When PtBi (NiAs type, P63/mmc, Z = 2) is measured, the unit cell volume is 88.52 Å³, or 22.13 Å³ per atom. When NiP3 (Im-3, Z = 8, diffraction) is measured, the unit cell volume is 477.4 Å³, or 14.92 Å³ per atom. When LiEuH3 (Pm-3m, 5 atoms per cell, diffraction) is measured, the unit cell volume is 54.33 Å³, or 10.87 Å³ per atom. Researchers measured Mn2SiH4O6 (Pca21, 52 atoms per cell, diffraction) and found that its unit cell volume is 488.5 Å³, or 9.39 Å³ per atom. Researchers measured LiBH3C4NO4F2 (Pnma, Z = 4, 110 K, diffraction) and found that its unit cell volume is 737.7 Å³, or 11.53 Å³ per atom. When LiMn2O4 (Fd-3m, 56 atoms per cell, powder XRD) is measured, the unit cell volume is 556.3 Å³, or 9.93 Å³ per atom. Researchers measured SiOs (P213, Z = 4, powder diffraction) and found that its unit cell volume is 105.9 Å³, or 13.23 Å³ per atom. When Cs2PdC2 (P-3m1, Z = 1, diffraction) is measured, the unit cell volume is 145.1 Å³, or 29.02 Å³ per atom.